When Ta3Nb2CN4 (space group P-6m2) is calculated with r²SCAN-L, the formation energy is -1.10 eV/atom. We ran r²SCAN on ordered Hg0.2Zn0.8Se0.4Te0.6 (space group R3m, rhombohedral) and found that its formation energy is -0.55 eV/atom. Measurements on NaClO3 (P213) find a formation enthalpy of -365.8 kJ/mol, or -0.7582 eV/atom (298.15 K, National Bureau of Standards evaluation of thermochemical measurements). We ran RPBE on sodium chlorate (NaClO3) (space group P213, cubic) and found that its formation energy is -0.53 eV/atom. We ran r²SCAN on K2N3Cl (space group P4/mbm, tetragonal) and found that its formation energy is -0.85 eV/atom. When intermetallic Ta4Pt5 (space group I4/mmm, tetragonal) is calculated with rSCAN (remark: doubtful: it includes the strain energy of another functional's geometry), the formation energy is -0.54 eV/atom. We ran r²SCAN on the mercury fluoride Hg2F5 (space group P-1, triclinic) and found that its formation energy is -1.41 eV/atom. We ran GGA-PBEsol on ordered Zn0.25Hg0.75Se (space group R3m, rhombohedral) and found that its formation energy is -0.30 eV/atom. We ran optB88-vdW on Sn2ZrS5Se (space group P3m1, trigonal) and found that its formation energy is -0.90 eV/atom. We ran MACE-MPA-0 (machine-learned potential) on Cs3SnSb3 (space group Cm) and found that its formation energy is -0.39 eV/atom. When Pt3Sc (Pm-3m) is measured, the formation enthalpy is -380 kJ/mol. When Cu3Au-type Pt3Sc is calculated with r²SCAN, the formation energy is -1.12 eV/atom. We ran r²SCAN on the strontium zinc silicide Sr3Zn2Si4 (space group C2/m, monoclinic) and found that its formation energy is -0.52 eV/atom. When the scandium hafnium nitride ScHf6N8 (space group Fm-3m, cubic) is calculated with r²SCAN, the formation energy is -1.93 eV/atom. We ran GGA-PBEsol on H4SnNI3 (space group R3) and found that its formation energy is -0.60 eV/atom. When quadruple perovskite TmCu3Mn4O12 (space group Im-3) is calculated with r²SCAN+U, the formation energy is -1.87 eV/atom. When copper iron selenide (CuFeSe2) (space group P-42m, tetragonal) is calculated with r²SCAN0, the formation energy is -0.56 eV/atom. Measurements on NiS2 (Pa-3) find a formation enthalpy of -131.38 kJ/mol (298 K). When nickel disulfide (NiS2) (space group P-3m1, trigonal) is calculated with vdW-DF-cx, the formation energy is -0.59 eV/atom. When C15H15Cl2N5OPd (space group P-1, triclinic) is calculated with r²SCAN+rVV10, the formation energy is -0.11 eV/atom. We ran r²SCAN+D3(BJ)-ATM on SOI2 (space group P21/m, monoclinic) and found that its formation energy is -0.47 eV/atom. When ordered Ba0.5Sr0.5O2 (space group Pmmm, orthorhombic) (periodic 1/1 multilayer) is calculated with RPA@r²SCAN, the formation energy is -2.08 eV/atom. We ran r²SCAN on intermetallic Cu6Zn5Ga (space group Cmmm, orthorhombic) and found that its formation energy is -0.11 eV/atom. We ran B3LYP on strontium yttrium tantalate (Sr2YTaO6) (space group P21/c, monoclinic) and found that its formation energy is -3.49 eV/atom. We ran r²SCAN on ScHfZr (space group I4mm) and found that its formation energy is 0.09 eV/atom. We ran r²SCAN on calcium fluorovanadate (Ca5V3O12F) (space group P-1, triclinic) and found that its formation energy is -3.21 eV/atom. When Zr2BiScBa2O9 (space group Cmmm, orthorhombic) is calculated with MACE-MPA-0 (machine-learned potential), the formation energy is -2.97 eV/atom.